First-principles data

Crystal & Symmetry & Case & expt. & Functional & Remark & Result \\
\hline
boron nitride & P-6m2, #187 & under biaxial strain of -3% in the (0001) plane & BN (hexagonal layered, P63/mmc): smallest direct gap = 6.36 eV (film, 300 K, photocurrent excitation spectroscopy) & GW (G₀W₀@PBE) & - & calculated min. direct gap 6.453 eV \\
Li2O & Fm-3m & +1.5% shear strain between [001] and [110] & - & HSE06 hybrid DFT & - & calculated min. direct gap 7.115 eV \\
ZrAl4C4 & R3m & - & - & r2SCAN meta-GGA & - & modulus of rigidity 84 GPa; Young's modulus E 219 GPa \\
RuIrAgCu & P3m1, #156 & - & - & r2SCAN meta-GGA & - & wavenumber of the lowest-lying optical phonon at the Brillouin zone centre (negative if imaginary) 54.76 cm^-1 \\
CaC2-type yttrium dicarbide & - & under +0.75% shear between [001] and [100] & - & MACE-MPA-0 (machine-learned potential) & without LO-TO splitting & maximum zone-center phonon frequency (no LO-TO splitting) 1646 cm^-1 \\
BaCa3TiN4 & I41/a & - & - & r2SCAN meta-GGA & - & E_f -1.3 eV atom⁻¹ \\
O3-NaTiO2 & R-3m & - & - & SevenNet-l3i5 (machine-learned potential) & - & V/N 11 Å³/atom \\
CsCuAu2S2 & Cmcm & - & - & r2SCAN+rVV10 & - & D_calc 6.86 g/cc; formation energy with respect to competing phases 67 meV per atom \\
Sr2NiH4 & P-3m1, #164 & - & - & DD-r2SCANH with spin-orbit coupling & - & lowest direct band-to-band transition energy minus band gap in DD-r2SCANH 0.00 eV \\
rock-salt RbBr & Fm-3m & at 1.5 GPa & RbBr (Fm-3m): highest zone-centre phonon = 88 cm⁻¹ (film, far-infrared transmission) & PET-OMAD-S (machine-learned potential) & without LO-TO splitting & maximum zone-center phonon frequency (no LO-TO splitting) 104 cm^-1 \\
rock-salt SrS & Fm-3m & -1.2% uniaxial strain along [111] & - & DFT-LDA & - & effective mass of electrons 0.38 m_e \\
AlB2-type chromium diboride & P6/mmm, #191 & - & - & r2SCAN meta-GGA & - & solar absorptance of a flat surface 45 %; −ε1/ε2 at 633 nm 0.00; optical reflectivity at a wavelength of 633 nm 55 %; polarised reflectance contrast ΔR at 633 nm 12 points; intermediate-to-maximum principal plasma frequency ratio 0.76 \\
BaGe3 & P63/mmc & - & - & r2SCAN+rVV10 & - & solar absorptance of a flat surface 46 %; −ε1/ε2 at 555 nm 0.00; optical reflectivity at a wavelength of 555 nm 52 %; polarised reflectance contrast ΔR at 555 nm 39 points \\
Si: the Si(001) surface with 1 Al and 2 O added, structure 913dd7 & - & - & - & r2SCAN meta-GGA & - & E − E_start 0.10 eV \\
LiCdAlF6 & P312, #149 & - & - & r2SCAN+rVV10 & - & E_f -3.2 eV atom⁻¹ \\
LuN2 & Fm-3m & - & - & AM05 & - & V/N 12 Å³/atom \\
Y5Sn3 & P6_3/mcm, #193 & - & formation enthalpy = -582.4 kJ/mol (calorimetry) & r2SCAN meta-GGA & - & E_f -0.9 eV atom⁻¹ \\
AlB2-type yttrium diboride & P6/mmm, #191 & under biaxial strain of -3.6% in the (0001) plane & unstrained YB2 (P6/mmm): volume = 12.12 Å³/atom (diffraction) & DFT (PBE) & - & V/N 11 Å³/atom \\
CaHgSn & R3m & - & - & r2SCAN+rVV10 & - & calculated band gap Eg 0.0 eV \\
Co3H3Te2O12 & P1, #1 & - & - & r2SCAN+rVV10 & the magnetic order is undecided & maximum local magnetic moment 2.86 μB; spontaneous magnetization 0.25 T; energetic preference for ferromagnetism over the lowest-lying alternative ordering 0.0 meV per magnetic atom \\
alpha-alane & - & - & optical gap = 3.72 eV (powder, UV-vis diffuse reflectance absorption edge) & r2SCAN meta-GGA & - & calculated band gap Eg 3.0 eV \\
LiAgV2O6 & R3, #146 & - & - & r2SCAN+D4 & - & E_f -2.1 eV atom⁻¹ \\
InGaN2 & P3m1, #156 & - & - & DFT (PBEsol) & - & C33 309.0 GPa; C44 60.20 GPa; Poisson's ratio from the Hill-averaged bulk and shear moduli 0.299; theoretical Vickers hardness (Hv, empirical model) 10.80 GPa; longitudinal acoustic velocity (polycrystalline average) 6.151 km/s; transverse acoustic velocity vT in polycrystalline form 3.296 km/s \\
PdAuAl4 & I4_1/amd, #141 & - & - & r2SCAN, for the best-conducting or the mean polarisation & - & ħω_p of the lowest plasmon (most conductive polarisation or polarisation average) 2.56 eV \\